| Compound | Space group | Case | Theory | Remark | Result | observed |
|---|---|---|---|---|---|---|
| Al7Mg | P-6m2, hexagonal | - | PBE+D3 | - | density of states within about 0.4 eV of the Fermi level 0.371 states/eV per atom | - |
| OsCsCl6 | R-3, rhombohedral | - | r2SCAN+rVV10 | - | computed band gap 1.3 eV | - |
| AgNaO2 | C2/m, monoclinic | - | r2SCAN meta-GGA | - | density 5.24 g/cm³; energy above competing phases 23 meV/atom; cohesive energy 3.20 eV/atom | - |
| 4H polytype of SiC containing 10^19.4 Al dopant atoms/cm³ after growth at 1700 °C in a 10^−1 bar hydrogen ambient with anion share 1 | - | - | VASP (PBEsol with hybrid band edges) | hydrogen from H2 or its compound with the anion, whichever gives it the lower chemical potential | log10 of the holes per cm³ 16.98; log10 of the compensating charge per cm³ 16.35; supersaturation -0.159 eV | - |
| MgRh2Tl | Fm-3m | - | r2SCAN meta-GGA | - | density 11.18 g/cm³; cohesive energy 3.96 eV/atom; states at Fermi level 0.36 per eV per atom | - |
| NbCo2Si2 | I4/mmm | - | r2SCAN meta-GGA | - | shear modulus 122 GPa; Young's modulus 310 GPa | - |
| SnIrTb | P-62m, hexagonal | - | r2SCAN meta-GGA | - | density 12.31 g/cm³; energy above competing phases -70 meV/atom; states at Fermi level 0.76 per eV per atom | - |
| AlWTiC | P-6m2, hexagonal | - | DFT (PBEsol) | - | formation energy -0.5 eV/atom | - |
| CuTl7F9 | C2/m, monoclinic | - | r2SCAN meta-GGA | - | density 8.01 g/cm³; cohesive energy 3.37 eV/atom | - |
| PtCs6S2 | P-3m1, trigonal | - | r2SCAN+rVV10 | - | net magnetic moment 0.0 μB/atom | - |
| beryllium | P63/mmc, hexagonal | - | DFT-LDA | - | resistivity times mean free path, ρλ (along c) 25.60 10⁻¹⁶ Ω m² | - |
| titanium disulphide | - | 2D form, two monolayers in the same orientation, sulfur above titanium | PBE+D3(BJ) | doubtful | density of states within about 0.2 eV of the Fermi level 0.143 states/eV per atom | - |
| CoBaO2 | P3121, trigonal | - | r2SCAN+U+rVV10 fit to orders, Monte Carlo | - | Néel temperature by the fit to orders 181 K | Néel temperature = 335 K (by magnetic susceptibility, on a powder) |
| PbSi2C3 | Imm2 | +0.8% uniaxial strain along [010] | DFT (PBE) | - | lowest optical phonon at the zone centre (negative if imaginary) 154.3 cm⁻¹ | - |
| antifluorite sodium monosulfide | - | - | r2SCAN meta-GGA | - | volume 23 Å³/atom | volume = 23.39 Å³/atom (diffraction) |
| CaGa | Pm-3m | - | r2SCAN meta-GGA | - | net magnetic moment 0.0 μB/atom | - |
| RbYO2 | P63/mmc | - | r2SCAN meta-GGA | - | density 5.02 g/cm³; energy above competing phases -117 meV/atom; cohesive energy 5.59 eV/atom | - |
| RaAc3Bi4 | Pm-3m | - | linear response in PBEsol | - | electron-phonon coupling λ 0.31 | - |
| CsSbO5H4 | I222, orthorhombic | - | HSE06 hybrid DFT | - | electronic permittivity 2.81; lowest optical vibration at Γ 60 cm⁻¹; highest vibration at Γ, with the longitudinal shift 3608 cm⁻¹ | - |
| Nb3N4 | P-6m2 | - | DFT-LDA | - | formation energy -1.2 eV/atom | - |
| OsNa2F6 | P-31m, trigonal | - | r2SCAN+rVV10 | - | computed least direct gap 0.72 eV | - |
| Na2ThF6 | Immm | - | HSE06 hybrid DFT | - | computed least direct gap 8.97 eV | - |
| FeEu2P2 | Ibam, orthorhombic | - | r2SCAN meta-GGA | - | density 6.18 g/cm³; energy above competing phases 63 meV/atom; cohesive energy 4.22 eV/atom; states at Fermi level 0.20 per eV per atom | - |
| CsNaTiS3 | Cmcm | - | r2SCAN+rVV10 | - | computed band gap 1.5 eV | - |
| CuLaSeS | Pnma, orthorhombic | - | DFT (PBE) | - | volume 25 Å³/atom | - |
| Tb3HO4 | P-6m2, hexagonal | - | DFT (PBEsol) | - | formation energy -3.0 eV/atom | - |
| Ta4Pb3O13 | R3m, rhombohedral | - | HSE06 hybrid DFT | - | formation energy -2.5 eV/atom | - |
| Mo2WMg2O8 | Cmc21, orthorhombic | - | r2SCAN with independent particles and HSE06's gap, at long wavelengths | - | long-wave birefringence by independent particles 0.574; long-wave refractive index by independent particles 2.46 | - |
| wurtzite aluminium nitride | P63mc, hexagonal | -1% isotropic strain within the (0001) plane | DFT-LDA | - | mean electron effective mass 0.34 m_e | - |
| AgZn2InTe4 | Pmn21 | - | r2SCAN+rVV10 | - | volume 31 Å³/atom | - |
| MnCsCl4 | P4/mbm, tetragonal | double counting: following, kelvin: 600 | PBEsol+DMFT at 600 K | - | magnetic ions' share of the states at the poorer edge of the gap by DMFT, taken as 0 if there is no gap or a wide band sets it 48 % | - |
| thallium antimony ditelluride | R-3m, rhombohedral | - | r2SCAN+rVV10 | - | formation energy -0.2 eV/atom | - |